- tetragonal Zn2TaSb (No. 119): rSCAN DOS near E_F (about ±0.2 eV) 0.161 states/eV per atom, average band velocity magnitude at E_F 3.801 10⁵ m/s
- BaCdIn3 (I4mm): r²SCAN DOS near E_F (about ±0.2 eV) 0.361 states/eV per atom, intraband plasma frequency ω_p (isotropic average) 4.821 eV, intraband plasma frequency ω_p (E ∥ ab) 5.343 eV, c-axis Drude plasma frequency 3.553 eV, orientationally averaged ρλ figure of merit 18.43 10⁻¹⁶ Ω m², in-plane ρλ product 15.65 10⁻¹⁶ Ω m²
- tetragonal Ti4O5 (No. 87): MS0 DOS near E_F (about ±0.2 eV) 0.411 states/eV per atom
- trigonal Al3Cu4Ir (No. 156): HSE06 DOS near E_F (about ±0.2 eV) 0.245 states/eV per atom
- Ag4IrCu (I422): BEEF-vdW DOS near E_F (about ±0.2 eV) 0.485 states/eV per atom, intraband plasma frequency ω_p (isotropic average) 3.448 eV, intraband plasma frequency ω_p (E ∥ ab) 3.367 eV, c-axis Drude plasma frequency 3.604 eV, orientationally averaged ρλ figure of merit 21.02 10⁻¹⁶ Ω m², in-plane ρλ product 21.59 10⁻¹⁶ Ω m²
- tetragonal NpAg4O5 (No. 87): BEEF-vdW DOS near E_F (about ±0.2 eV) 0.253 states/eV per atom, VRH shear modulus G 20.63 GPa, VRH Young's modulus 56.18 GPa, c11 81.21 GPa, c12 39.71 GPa, c13 61.38 GPa
- hexagonal Ru3YbB2 (No. 191): PBEsol (remark: doubtful: two programs disagree under PBEsol) DOS near E_F (about ±0.2 eV) 1.708 states/eV per atom
- rhombohedral Ti5Ta3 (No. 155): PBEsol DOS near E_F (about ±0.2 eV) 1.457 states/eV per atom
- zeta′-SnAu5, under biaxial strain of -4.5% in the (11-20) plane, other dimensions fixed: r²SCAN DOS near E_F (about ±0.2 eV) 0.254 states/eV per atom, half-trace of the in-plane stress tensor (compression negative) -17.23 GPa
- tetragonal WV2 (No. 139), constrained to the Ta2W lattice: r2SCAN+SOC DOS near E_F (about ±0.2 eV) 1.484 states/eV per atom, average band velocity magnitude at E_F 2.884 10⁵ m/s
- monoclinic Ni3Pd (010) (No. 12), d_slab = 6.4 Å: r²SCAN DOS near E_F (about ±0.2 eV) 0.912 states/eV per atom, near-E_F spin polarization -65.17 %, highest spin magnetic moment among all atomic sites 1.116 μB
- trigonal Mo5Ta (10-10) (No. 164), d_slab = 15.5 Å: PBEsol (remark: doubtful) DOS near E_F (about ±0.2 eV) 0.691 states/eV per atom
- CoPt3 (Pm-3m): MN15-L DOS near E_F (about ±0.2 eV) 0.988 states/eV per atom, average band velocity magnitude at E_F 3.353 10⁵ m/s, near-E_F spin polarization -52.94 %, highest spin magnetic moment among all atomic sites 2.444 μB; vs experiment: ordered moment = 1.64 μB (for Co, polarized neutron diffraction)
- tetragonal InSc2YN (No. 123): AM05 DOS near E_F (about ±0.2 eV) 0.459 states/eV per atom
- trigonal InTiHfN (No. 164): r2SCAN+D3(BJ)-ATM DOS near E_F (about ±0.2 eV) 0.406 states/eV per atom
- orthorhombic PtAgMo (No. 65): LDA DOS near E_F (about ±0.2 eV) 0.780 states/eV per atom
- cubic Zn4NbMn (No. 216), constrained to the TiNbZn4 lattice: PBEsol DOS near E_F (about ±0.2 eV) 0.640 states/eV per atom, near-E_F spin polarization 46.17 %, highest spin magnetic moment among all atomic sites 2.719 μB
- cubic RuFeNb6 (No. 200): LDA DOS near E_F (about ±0.2 eV) 0.785 states/eV per atom
- rhombohedral WSe2 (No. 166): rev-vdW-DF2 DOS near E_F (about ±0.2 eV) 0.337 states/eV per atom
- tetragonal Al6RuTi (No. 123): LDA DOS near E_F (about ±0.2 eV) 0.419 states/eV per atom
- trigonal CdLiCsF6 (No. 149): MS0 DOS near E_F (about ±0.2 eV) 1.029 states/eV per atom
- rhombohedral Co3PtNbTa (No. 160): PBEsol DOS near E_F (about ±0.2 eV) 1.408 states/eV per atom
- orthorhombic Pt5IrMo2 (No. 38), ε_biax = +2% in the (001) plane: r²SCAN DOS near E_F (about ±0.2 eV) 0.716 states/eV per atom, energy difference ΔE with respect to the unstrained lattice 17.11 meV/atom, half-trace of the in-plane stress tensor (compression negative) 8.962 GPa
- monoclinic HgZn2CoMg2 (No. 12): r²SCAN DOS near E_F (about ±0.2 eV) 0.473 states/eV per atom